Computed values

r²SCAN + spin-orbit coupling run on LaP7 [P21/c] finished: r2SCAN E_g w/ SOC = 1.05 eV
r2SCAN run on Y2AgGe2 [C2/m] finished: mean Bader effective charge Q_B of Y = 1.57 e, mean Bader effective charge Q_B of Ag = -0.60 e, mean Bader effective charge Q_B of Ge = -1.27 e
MACE-MPA-0 (machine-learned potential) run on MgSn3S2Se2 [R3m] finished: V/N = 24.8 A^3/atom
r2SCAN run on MnRhGa [P63/mmc] finished: L* = 77, CIELAB a* = 2, b* value = 5, metric chroma C*_ab = 5
r2SCAN run on La2Mg4PdAu [Amm2] finished: imaginary part of the dielectric constant due to interband transitions at 0.5 eV = 60, imaginary part of the dielectric constant due to interband transitions at 0.75 eV = 43, imaginary part of the dielectric constant due to interband transitions at 1 eV = 31, imaginary part of the dielectric constant due to interband transitions at 1.25 eV = 26, imaginary part of the dielectric constant due to interband transitions at 1.5 eV = 28, imaginary part of the dielectric constant due to interband transitions at 2 eV = 21
r²SCAN+rVV10 run on WSe3 [Pm-3m] finished: mean density of states in a window of roughly ±0.2 eV centred on E_F = 0.666 states/eV per atom, mean carrier speed at the Fermi energy = 5.882 10⁵ m/s
r²SCAN + spin-orbit coupling run on Ti(PO4)F [C2/c], n-type carriers finished: thermopower at 900 K for a doping level of 1e+18 cm⁻³ = -824 μV K⁻¹, thermopower at 900 K for a doping level of 1e+19 cm⁻³ = -626 μV K⁻¹, thermopower at 900 K for a doping level of 1e+20 cm⁻³ = -428 μV K⁻¹, thermopower at 900 K for a doping level of 1e+21 cm⁻³ = -233 μV K⁻¹
r2SCAN run on Ba2SrAu [Cmcm] finished: net magnetization = 0.022 T, degree of spin polarisation at the Fermi energy = 26 %
r2SCAN run on Ba4SO3 [P-43m] finished: V/N = 29.4 A^3/atom
GAM run on ordered SnSe0.75Te0.25 [R-3m], (0001) biaxial strain, ε = +1.5% finished: lowest Γ-point phonon frequency excluding acoustic modes (imaginary reported as negative) = -88.44 cm⁻¹
r2SCAN run on AuRhSe4 [C2/m] finished: reflectance at 450 nm = 53 %, reflectance at 550 nm = 57 %, reflectance at 633 nm = 57 %, reflectance at 650 nm = 57 %
r2SCAN run on Y3Mg3RhGa2 [P-62m] finished: ΔH_f = -0.58 eV atom⁻¹
HSE06 run on Sr2ZnMoO6 [P21/c] finished: calculated minimum direct energy gap = 3.85 eV, calculated E_g (with SOC) = 3.65 eV [lab value: Sr2ZnMoO6 (I4/m): band gap = 2.7 eV (powder, diffuse reflectance)]
r2SCAN run on Pd8Zn2Al [C2/m] (remark: metallic, and in good metals electrons carry most of the heat) finished: bulk/shear modulus ratio = 3.57, longitudinal speed of sound = 4.73 km/s, speed of sound (transverse waves) = 2.14 km/s, mean sound speed = 2.41 km/s, Debye temperature (Θ_D) = 294 K, minimum phonon thermal conductivity = 0.84 W/m·K
r2SCAN run on UCo5 [R-3m] finished: unscreened free-electron (Drude) plasma energy = 2.40 eV, smallest principal Drude plasma energy ħω_p = 1.90 eV, lowest plasmon frequency = 11.65 eV, localised surface plasmon Q factor (−ε_1/ε_2) for 633 nm light = 0.05, solar absorptance α_s (opaque) = 37 %, fraction of daylight transmitted by a 10-nm-thick film = 16 %
r2SCAN run on MnAgGa2 [P4/mmm] finished: G-modulus = 35.1 GPa, elastic modulus (E) = 93.0 GPa, transverse contraction ratio = 0.32, calculated density = 8.13 g/cm^3, hydrostatic bulk modulus = 87.6 GPa, A_U = 0.92
r2SCAN run on CoIr [I41/amd] finished: G-modulus = 128 GPa, elastic modulus (E) = 332 GPa
r2SCAN run on Nb5MoBiSb [Pmm2], (021)-oriented surface finished: surface formation energy = 2.07 J/m^2
r²SCAN+rVV10 run on SnGeO4 [P2/c] finished: calculated minimum direct energy gap = 2.48 eV
r²SCAN+DMFT at 600 K with a fixed double counting run on Mn3CoSi4 [R3], double counting: fixed, bands: r2scan, kelvin: 600 finished: smaller of the magnetic-ion shares of the valence and conduction band edge states in DMFT, taken as 0 when no gap exists or a wide band sets it = 0.00 %
PBEsol run on Ti4CuAu3 [P4mm] finished: G-modulus = 69 GPa, elastic modulus (E) = 182 GPa
r2SCAN run on WPt8 [I4/mmm] finished: V_zz(W) = -3.91 ×10²¹ V/m², EFG asymmetry parameter η at the W site = 0.00
r²SCAN+rVV10 run on C20H10Cl2N2O2 [P-1] finished: nearest-neighbour H–N distance = 1.02 Å, nearest-neighbour C–H distance = 1.08 Å, nearest-neighbour C–O distance = 1.24 Å, nearest-neighbour C–N distance = 1.36 Å, d_NN(C–C) = 1.37 Å, nearest-neighbour C–Cl distance = 1.74 Å
PBEsol + spin-orbit coupling run on SrAu2Ga2 [P4/nmm] finished: superconducting gap Δ = 0.23 meV, spread in the pairing gap Δ = 31 %, London penetration depth λ_L = 54 nm, coherence length in the superconducting state = 350 nm, phonon-enhanced Sommerfeld coefficient = 8.5 mJ/(K² mol of formula units), N_↑(E_F) + N_↓(E_F) = 0.43 per eV per atom